When monoclinic YPd2Au6 (No. 12) is calculated with r2SCAN, the elastic tensor component C44 is 38.1 GPa, the elastic tensor component C55 is 42.0 GPa, the elastic tensor component C66 is 56.3 GPa, the elastic tensor component C15 is 2.2 GPa, the elastic tensor component C25 is -0.1 GPa and the elastic tensor component C35 is 2.9 GPa. We ran SCAN on CsCeCdSe3 (Cmcm) and found that its a-axis length is 4.402 angstrom, its lattice parameter b is 16.044 angstrom and its unit-cell edge length c is 11.443 angstrom. Experimentally, it has a = 4.388, b = 15.758, c = 11.424 Å (153 K, diffraction, on the paper's own axes). We ran rev-vdW-DF2 on rhombohedral Y2Sc2InN5 (No. 160) and found that its m_h* (harmonic average over directions) is 0.416 m_e. We ran MACE-MPA-0 (machine-learned potential) on orthorhombic WTaC2 (No. 25) and found that its lowest zone-center optical phonon frequency (negative if imaginary) is 122.2 cm^-1. We ran r2SCAN with HSE06 band edges on the SiGe(110)/Nb3Au2 interface (remark: this method failed its lab check) and found that its E_c − E_F at the interface is 0.63 eV and its E_F − E_v at the interface is 0.41 eV. We ran r2SCAN on Sc on Zr's site next to Ti on Zr's site in monoclinic ZrO2 (P21/c) and found that its binding energy E_b for (Sc_Zr–Ti_Zr)^- formed from Sc_Zr^- + Ti_Zr^0 (positive = bound) is 0.09 eV and its binding energy E_b for (Sc_Zr–Ti_Zr)^2- formed from Sc_Zr^- + Ti_Zr^- (positive = bound) is -0.16 eV. When monoclinic Mg3ZnV8O16 (No. 5) (T = 600 K) is calculated with r2SCAN+U, the frequency at 50% cumulative lattice thermal conductivity is 75 cm^-1 and the frequency at 90% cumulative lattice thermal conductivity is 134 cm^-1. We ran HSE06 on a neutral Te-site vacancy (site 2 of 4) in triclinic Pb2SnSeTe2 (No. 1) (supercell of 24 atoms) and found that its calculated highest occupied to lowest unoccupied eigenvalue gap is 0.096 eV. When Sc5Ga (Cmmm) is calculated with r2SCAN, the mean atoms-in-molecules (AIM) charge on Ga is -2.36 e. We ran r2SCAN+U+rVV10 on AgCu2Br6 (C2/c) and found that its electric field gradient V_zz at Ag is -4.68 ×10²¹ V/m², its Ag-site field-gradient asymmetry parameter is 0.10, its electric field gradient V_zz at Cu is -3.94 ×10²¹ V/m², its Cu-site field-gradient asymmetry parameter is 0.45, its size of the Cu NMR quadrupolar coupling C_Q is 21.0 MHz and its maximum copper nuclear quadrupole resonance (NQR) frequency is 10.8 MHz. We ran HSE06 on NaGdS2 (R-3m) and found that its calculated smallest direct band-gap energy E_g,dir is 3.22 eV. In experiments on NaGdS2 (R-3m), the band gap is 3.76 eV (doped, band edge in photoluminescence excitation). We ran r2SCAN+rVV10 on the tetragonal Nb3B2(111)/orthorhombic BaGeO3(001) interface (remark: this method failed a lab check: work of separation) and found that its separation work is 1.89 J/m2.